Sc4MgNi (F-43m, #216) | r2SCAN meta-GGA | volume: 22 Å³/atom
tetradymite (Bi2Te2S) (R-3m), -1% uniaxial strain along [11-20] | r2SCAN+rVV10 (remark: without LO-TO splitting) | top zone-centre optical mode: 204 cm^-1
Ba3Be2[B4O9(OH)](BO3) (Cm, #8) | r2SCAN meta-GGA | volume: 12 Å³/atom
orthorhombic YCuS2(101)/hexagonal CdSe(11-20) stack | r2SCAN+rVV10 with HSE06 band edges | valence band offset ΔEv (positive if lower in the substrate): -0.01 eV | conduction band offset ΔEc (positive if lower in the substrate): 1.19 eV
rock-salt ZrN (Fm-3m, #225), compare: structure | DFT-LDA | LDA equilibrium volume: 11.58 Å³/atom | E_f (LDA): -2.143 eV atom⁻¹ [experimental value: volume = 11.99 Å³/atom (diffraction), formation enthalpy = -87 kcal/mol, or -1.89 eV/atom (298 K)]
C9H11MnN9O2 (C2/c, #15) | r2SCAN+rVV10 | computed bandgap: 1.6 eV
β-Al1.25In0.5Ga0.25O3/β-(AlxGa1−x)2O3 (x = 0.25) heterostructure grown on β-Al1.25In0.5Ga0.25O3(−201) | a dielectric-dependent hybrid + SOC (remark: this method failed a lab check: barrier for holes) | valence band offset ΔEv (positive if lower in the second layer): 0.039 eV
HfOS (P213, #198), CB electrons | HSE06 + SOC | maximum PF/τ at 300 K: 15 ×10¹⁰ W/(m K² s) | maximum PF/τ at 600 K: 38 ×10¹⁰ W/(m K² s) | maximum PF/τ at 900 K: 58 ×10¹⁰ W/(m K² s)
LaMnGa3 (I-4m2, #119) | r2SCAN meta-GGA | Drude plasma frequency: 3.63 eV | r.m.s. Fermi speed: 5.24 ×10⁵ m/s | ρλ: 21.4 ×10⁻¹⁶ Ω m² | lowest plasma frequency ωp: 3.46 eV | largest principal value of ωp: 3.71 eV | ρλ product along the best axis: 20.0 ×10⁻¹⁶ Ω m²
orthorhombic CaSnO3, oxygen self-interstitial, growth conditions most conducive to defect formation | r2SCAN with HSE06 band edges | formation energy in the +1 charge state with the Fermi level at the valence band maximum: 1.98 eV | formation energy in the 0 charge state with the Fermi level at the valence band maximum: 3.17 eV | formation energy in the -1 charge state with the Fermi level at the valence band maximum: 6.67 eV | formation energy in the -2 charge state with the Fermi level at the valence band maximum: 9.84 eV
MgFeRu (Imma, #74) | r2SCAN meta-GGA | calculated density: 6.60 g/cm³ | signed distance to the hull of all other phases (positive above): 141 meV atom⁻¹ | cohesion energy: 4.16 eV atom⁻¹ | electronic DOS g(EF): 0.69 per eV per atom
olivine-type Ca2SiS4 | a hybrid's calculation of manganese's light (HSE06 ΔSCF on r2SCAN+U's structure, scaled to measurement) (remark: relaxed in a higher quartet, so perhaps too high) | photon energy of Mn(II) emission: 1.681 eV